Calculated properties

Np2H2TeS (space group P-3m1, #164) | r²SCAN | energy above the hull (EAH) 14 meV per atom | cohesive energy 4.47 eV atom⁻¹ | ρ_calc 9.35 g/cm3 | ΔEf with SOC -1.301 eV atom⁻¹
CrS2O8Cl (space group C2/m, #12) | HSE | maximum magnitude of the atomic-sphere moment μ(Cr) 2.15 μ_B | maximum magnitude of the atomic-sphere moment μ(Cl) 1.08 μ_B | maximum magnitude of the atomic-sphere moment μ(O) 0.10 μ_B
GaN, C-Li pair (C(Ga)–Li(Ga)) | r²SCAN (remark: the host may rearrange around C_Ga–Li_Ga(+2)) | trap level Et − Ev (2+/+) -0.37 eV
zircon-type VBiO4 | GGA-PBEsol | volume 14 Å³ per atom; vs observed: volume = 14.63 Å³/atom (diffraction)
Ir2CoFeTa2Mg2 (space group P-4m2, #115) | r²SCAN | occupation n_5d per Ta atom 4.1 | occupied Ta 5d band center relative to the Fermi level -2.99 eV | occupation n_3d per Fe atom 7.0 | occupied Fe 3d band center relative to the Fermi level -1.65 eV | occupation n_3d per Co atom 7.9 | occupied Co 3d band center relative to the Fermi level -2.10 eV
Sn8Ni3Mg4 (space group P-4m2, #115) | r²SCAN | avg. Bader charge (Mg) 1.56 e | avg. Bader charge (Ni) -0.93 e | avg. Bader charge (Sn) -0.43 e
PaSr2O4 (space group Pbam, #55) | r²SCAN | max. atomic-sphere spin moment ms 0.65 μ_B | energy of the most stable non-altermagnetic spin configuration with respect to the most stable altermagnetic one -6.3 meV per magnetic atom
Sn5SrSe6 (space group C2/m, #12) | r2SCAN+rVV10 | volume 28 Å³ per atom